DFT results

When ordered In0.5Ga0.5Sb (P3m1, #156) is calculated with PET-OMAD-S (machine-learned potential), the lowest optical-branch frequency at the BZ center (negative for an imaginary mode) is 34.00 cm-1, the α_V/3 (300 K) is 2.877 10⁻⁶/K, the linear thermal expansivity normal to the c-axis at 300 K is 8.575 10⁻⁶/K, the CTE ∥ c at 300 K is -8.518 10⁻⁶/K, the mode-averaged Grüneisen parameter at T = 300 K is 0.298 and the heat capacity at constant pressure (300 K) is 48.14 J/(mol K).
We ran r2SCAN+rVV10 on ordered HgTe0.75S0.25 (R3m, #160) and found that its energy above hull (E_hull) is 41 meV atom⁻¹, its cohesion energy is 1.84 eV atom⁻¹, its density of states at the Fermi level is 0.03 per eV per atom, its bare Sommerfeld coefficient is 0.14 mJ/(mol K²), its D_calc is 7.81 g/cc and its formation enthalpy with spin-orbit coupling is -0.157 eV atom⁻¹.
We ran r2SCAN meta-GGA on YSc2As3 (P-3m1) and found that its energy above hull (E_hull) is 16 meV atom⁻¹, its cohesion energy is 5.12 eV atom⁻¹, its density of states at the Fermi level is 0.10 per eV per atom, its bare Sommerfeld coefficient is 1.38 mJ/(mol K²) and its D_calc is 5.10 g/cc.
We ran r2SCAN meta-GGA on LaCuIn (P-62m) and found that its vib. entropy (50 K) is 20.4 J/(mol K), its vib. entropy (100 K) is 56.4 J/(mol K), its vib. entropy (200 K) is 103.2 J/(mol K), its vib. entropy (298 K) is 132.0 J/(mol K), its vib. entropy (600 K) is 183.6 J/(mol K) and its vib. entropy (1000 K) is 221.7 J/(mol K).
When NbRh2Zn (I4/mmm, #139) (+5.4% shear strain between [001] and [110]) is calculated with PBEsol+DMFT, the coefficient of the T-linear term in the electronic heat capacity is 3.904 mJ/(mol K²).
When LaAsO (P21/m, #11) is calculated with r2SCAN meta-GGA, the energy above hull (E_hull) is 20 meV atom⁻¹, the cohesion energy is 5.73 eV atom⁻¹, the density of states at the Fermi level is 0.14 per eV per atom, the bare Sommerfeld coefficient is 0.99 mJ/(mol K²) and the D_calc is 6.14 g/cc.
We ran PBEsol+DMFT on YNiHgGe2 (I-4m2) (+1.5% biaxial strain in the (001) plane) and found that its coefficient of the T-linear term in the electronic heat capacity is 3.655 mJ/(mol K²).
When YAP (YAlO3) is calculated with r2SCAN, quasi-harmonic to first order, at constant pressure, with the electrons' part, if any, the r2SCAN isobaric heat capacity at 300 K is 91.5 J/(mol K). Experiment gives it a heat capacity of 91.3 J/(mol K) (298 K, quoted from Aggarwal et al.).
We ran r2SCAN meta-GGA on CrTiN (P4/nmm, #129) and found that its energy above hull (E_hull) is 58 meV atom⁻¹, its cohesion energy is 5.56 eV atom⁻¹, its density of states at the Fermi level is 0.24 per eV per atom, its bare Sommerfeld coefficient is 1.68 mJ/(mol K²) and its D_calc is 5.87 g/cc.
We ran a learned potential, harmonic, at constant volume, without any electrons' part, on a structure that the potential relaxed and DFT didn't on ordered CuIn0.5Ga0.5S2 (I-4, #82) and found that its MLIP harmonic C_V(298 K) is 90.0 J/(mol K).
We ran r2SCAN meta-GGA on Nb2Ru3Al (P4/mmm, #123) and found that its energy above hull (E_hull) is 94 meV atom⁻¹, its cohesion energy is 6.40 eV atom⁻¹, its density of states at the Fermi level is 0.66 per eV per atom, its bare Sommerfeld coefficient is 9.36 mJ/(mol K²) and its D_calc is 9.54 g/cc.
We ran r2SCAN meta-GGA on amorphous W56N39Si5 (remark: a learned potential made the glass) and found that its density of states at the Fermi level is 0.37 per eV per atom and its γ_band is 1.05 ×10⁻⁴ k_B/K per atom.
We ran r2SCAN meta-GGA on ScZr2Zn (Immm, #71) and found that its energy above hull (E_hull) is 79 meV atom⁻¹, its cohesion energy is 4.35 eV atom⁻¹, its density of states at the Fermi level is 0.88 per eV per atom, its bare Sommerfeld coefficient is 8.28 mJ/(mol K²) and its D_calc is 5.72 g/cc.
When Hf0.63Al0.37O1.81 glass is calculated with r2SCAN+rVV10 (remark: a learned potential made the glass), the vibrational entropy (300 K) is 2.15 k_B per atom and the zero-point energy (ZPE) is 75.2 meV atom⁻¹.
When SrAu2InGa (P4/nmm) is calculated with r2SCAN meta-GGA, the energy above hull (E_hull) is 38 meV atom⁻¹, the cohesion energy is 3.38 eV atom⁻¹, the density of states at the Fermi level is 0.42 per eV per atom, the bare Sommerfeld coefficient is 4.95 mJ/(mol K²), the D_calc is 9.49 g/cc and the formation enthalpy with spin-orbit coupling is -0.615 eV atom⁻¹.
When calcite-type VBO3 (R-3c) is calculated with r2SCAN+U, the molar heat capacity at constant volume at 50 K is 3.5 J/(mol K), the molar heat capacity at constant volume at 100 K is 20.0 J/(mol K), the molar heat capacity at constant volume at 200 K is 54.0 J/(mol K), the molar heat capacity at constant volume at 298 K is 75.5 J/(mol K), the molar heat capacity at constant volume at 600 K is 105.0 J/(mol K) and the molar heat capacity at constant volume at 1000 K is 116.5 J/(mol K).
When MoPt8 (I4/mmm, #139) is calculated with r2SCAN meta-GGA, the energy above hull (E_hull) is 0.0 meV atom⁻¹, the cohesion energy is 5.87 eV atom⁻¹, the density of states at the Fermi level is 0.98 per eV per atom, the bare Sommerfeld coefficient is 20.79 mJ/(mol K²), the D_calc is 20.04 g/cc and the formation enthalpy with spin-orbit coupling is -0.181 eV atom⁻¹.
We ran r2SCAN meta-GGA on ScMg3Pd2 (Fd-3m, #227) and found that its energy above hull (E_hull) is 0.0 meV atom⁻¹, its cohesion energy is 3.48 eV atom⁻¹, its density of states at the Fermi level is 0.66 per eV per atom, its bare Sommerfeld coefficient is 9.36 mJ/(mol K²) and its D_calc is 4.82 g/cc.
When Li2SO4·H2O (P21, #4) is calculated with r2SCAN meta-GGA, the vib. entropy (50 K) is 12 J/(mol K), the vib. entropy (100 K) is 40 J/(mol K), the vib. entropy (200 K) is 98 J/(mol K), the vib. entropy (298 K) is 149 J/(mol K), the vib. entropy (600 K) is 271 J/(mol K) and the vib. entropy (1000 K) is 378 J/(mol K). Experiment gives it a standard entropy of 39.1 cal/(mol K) for Li2SO4(H2O) (298 K).
We ran PBEsol+DMFT on full-Heusler HfNi2Sn (Fm-3m) and found that its coefficient of the T-linear term in the electronic heat capacity is 5.040 mJ/(mol K²). As measured, it has a Sommerfeld coefficient of 6.36 mJ/(mol K²) (Heusler).
We ran r2SCAN+U+rVV10 on Rb3AgMn2Cl9 (P-3m1, #164) and found that its energy above hull (E_hull) is 2 meV atom⁻¹, its density of states at the Fermi level is 0.13 per eV per atom, its bare Sommerfeld coefficient is 4.8 mJ/(mol K²) and its D_calc is 3.46 g/cc.
When Zr4BN2 (Cmcm, #63) is calculated with r2SCAN meta-GGA, the energy above hull (E_hull) is 56 meV atom⁻¹, the cohesion energy is 6.85 eV atom⁻¹, the density of states at the Fermi level is 0.31 per eV per atom, the bare Sommerfeld coefficient is 5.04 mJ/(mol K²) and the D_calc is 6.72 g/cc.
When Zr3BS2 (C2/m) is calculated with r2SCAN meta-GGA, the energy above hull (E_hull) is 32 meV atom⁻¹, the cohesion energy is 6.37 eV atom⁻¹, the density of states at the Fermi level is 0.25 per eV per atom, the bare Sommerfeld coefficient is 3.48 mJ/(mol K²) and the D_calc is 5.62 g/cc.
When ordered ScAs0.75Sb0.25 (Cmmm, #65) is calculated with r2SCAN meta-GGA, the lowest optical-branch frequency at the BZ center (negative for an imaginary mode) is 99.14 cm-1, the α_V/3 (300 K) is 11.08 10⁻⁶/K, the mode-averaged Grüneisen parameter at T = 300 K is 1.585, the heat capacity at constant pressure (300 K) is 47.70 J/(mol K) and the S at 298.15 K is 62.30 J/(mol K).